Calculated properties

wolframite-type MgMoO4 (space group P2/c) / r²SCAN / ε(0) 14 [experiment: MgMoO4 (C2/m): static permittivity 7.07 (ceramic, microwave frequency)]
Hf(SeO3)2 (space group R3) / r2SCAN+rVV10 / elastic stiffness constant C15 -0.1 GPa
NH4VO3 (space group Pbcm) / r2SCAN+rVV10 (remark: has imaginary modes; without LO-TO splitting) / highest-frequency Γ mode without LO–TO splitting 3424 cm-1
MgMoN2 (space group P63/mmc), -0.8% strain applied along the [11-20] axis / r²SCAN / mean lateral strain ε_lat 0.159 %
Cs2PdICl3 (space group Amm2) / HSE / theoretical smallest direct gap 2.51 eV / theoretical E_gap with SO coupling 2.37 eV / theoretical lowest direct bandgap including spin-orbit interaction 2.39 eV
Ag2GeO3 (space group P212121), germanium 3d core state, reference: germanium, in space group 227 / r²SCAN / binding energy below the valence band edge 29.68 eV / XPS binding energy shift 0.32 eV / core-level shift in the initial-state approximation -0.43 eV / relaxation contribution to the binding energy shift 0.75 eV
Pt (space group R-3m), (0001) plane strained biaxially by +2%, remaining dimensions unchanged / TM / near-Fermi-level density of states (DOS, window half-width ≈ 0.2 eV) 1.971 states/eV per atom / average Fermi velocity 3.180 10⁵ m/s / E_strain 23.50 meV/atom / half-trace of the in-plane stress tensor (compression negative) 11.29 GPa
Fe3Ni (space group Cmmm) / GGA-PBEsol / near-Fermi-level density of states (DOS, window half-width ≈ 0.2 eV) 1.108 states/eV per atom / average Fermi velocity 2.833 10⁵ m/s / degree of spin polarisation around EF -6.33 % / maximum local spin moment 2.361 μB / magnetocrystalline anisotropy energy (positive for an easy axis) -0.005 meV/atom / K_MCA (> 0 for an easy axis) -0.069 MJ/m³
L12 ZrPt3 (space group Pm-3m) / r²SCAN / lowest Γ-point phonon frequency excluding acoustic modes (imaginary reported as negative) 112.2 cm-1
BaSrAl2Ga2O8 (space group P-3), under biaxial strain of +0.5% in the (0001) plane / r²SCAN / unit-cell parameter a 5.350 Å / unit-cell parameter c 7.984 Å / density 4.584 g/cc / average nearest-neighbour interatomic distance 1.911 Å / shortest center-to-vertex distance in the O coordination polyhedron 1.741 Å / d_max from O to its first coordination shell 1.846 Å
Zr2TaMo (space group P4mm) / r²SCAN / interband contribution to ε2 at 0.5 eV 111 / interband contribution to ε2 at 0.75 eV 63 / interband contribution to ε2 at 1 eV 39 / interband contribution to ε2 at 1.25 eV 27 / interband contribution to ε2 at 1.5 eV 26 / interband contribution to ε2 at 2 eV 22
CClN (space group Pmmn), under 1.5 GPa / HSE06+D3 (remark: without LO-TO splitting) / highest-frequency Γ mode without LO–TO splitting 2358 cm-1 [experiment: CClN (Pmmn) at ambient pressure: highest zone-centre phonon 2210 cm⁻¹ (polycrystal, 78 K, Raman)]
LiSr2Fe2N3 (space group C2/c), (110) surface, ending in half a plane of N over LiSrFe / r²SCAN / energy of the lowest unoccupied surface state below the CBM 0.43 eV / azimuthally averaged tensile surface stress -0.2 N/m
Zr6MnAl2 (space group P-62m) / r²SCAN / average Bader charge of Zr 0.80 e / average Bader charge of Mn -1.83 e / average Bader charge of Al -1.47 e
TmIrSn (space group P-62m) / r²SCAN / electric field gradient Vzz at Sn 5.31 ×10²¹ V/m² / tin electric field gradient (EFG) asymmetry parameter 0.83
CdSn2O2Br2 (space group C2/m) / rVV10 / hole eff. mass (directional harmonic avg.) 1.115 m_e / Voigt–Reuss–Hill shear modulus 13.44 GPa / Hill-averaged Young's modulus 35.13 GPa / isotropic Poisson ratio (VRH) 0.307